Computed values

Experiment gives AgC2N3 (Pnma) a = 16.133, b = 3.612, c = 5.983 Å (diffraction, on the paper's own axes).
Task: estimate the DFT (r2SCAN) result for silver(I) dicyanamide [Pnma] (-2.4% isotropic strain within the (100) plane).
Answer: a 16.33 Å, b 3.419 Å, lattice constant c 6.051 Å, ρ_calc 3.419 g/cc, ⟨dNN⟩ 1.341 Å and smallest first-neighbour distance of nitrogen 1.171 Å

Q: What does DFT (r2SCAN) give for the strontium rhodium cadmium nitride Sr2RhCdN [P4/mmm]?
A: The a is 5.468 Å, the lattice constant c is 3.826 Å, the ρ_calc is 5.874 g/cc, the ⟨dNN⟩ is 2.526 Å, the smallest first-neighbour distance of rhodium is 1.913 Å and the longest center-to-vertex distance in the Rh coordination polyhedron is 1.913 Å.

In experiments on CdGeAs2 (I-42d), a = 5.943, c = 11.217 Å (chalcopyrite, 298 K).
Q: What does r²SCAN-L give for chalcopyrite cadmium germanium diarsenide?
A: The a is 6.023 Å and the lattice constant c is 11.349 Å.

As measured, Na3AlF6 (P21/c) has a = 5.414 Å (monoclinic alpha phase, 295 K, P21/n setting, diffraction, on the paper's own axes).
Task: estimate the r²SCAN-L result for monoclinic trisodium hexafluoroaluminate.
Answer: a 5.358 Å, b 5.580 Å, lattice constant c 9.357 Å and β angle 124.59 deg

Q: What does DFT (PBEsol) give for intermetallic YIrInGa4 [P4/mmm]?
A: The a is 4.377 Å, the lattice constant c is 6.809 Å, the ρ_calc is 8.592 g/cc and the ⟨dNN⟩ is 2.688 Å.

In experiments on Zr5Ge3 (P63/mcm), a = 7.993, c = 5.597 Å (Mn5Si3 type).
Q: What does HSEsol give for the zirconium germanide Zr5Ge3 [P6_3/mcm]?
A: The a is 8.009 Å and the lattice constant c is 5.535 Å.

When unstrained Ta2Al (Nb2Al type, P42/mnm) is measured, a = 9.828, c = 5.232 Å. When unstrained Ta2Al (P42/mnm) is measured, the density is 12.774 g/cm³ (X-ray).
Task: estimate the DFT (r2SCAN) result for sigma-phase Ta2Al (+2.4% isotropic strain within the (110) plane).
Answer: a 9.945 Å, lattice constant c 5.320 Å, ρ_calc 12.28 g/cc, ⟨dNN⟩ 2.687 Å, smallest first-neighbour distance of tantalum 2.642 Å and longest center-to-vertex distance in the Ta coordination polyhedron 3.402 Å

Q: What does DFT (r2SCAN) give for the nickel copper nitride NiCuN [P4/nmm] (P = 12 GPa)?
A: The a is 2.725 Å, the lattice constant c is 7.290 Å, the ρ_calc is 8.361 g/cc, the ⟨dNN⟩ is 1.936 Å and the average distance from the Ni site to its 5 nearest neighbors is 1.952 Å.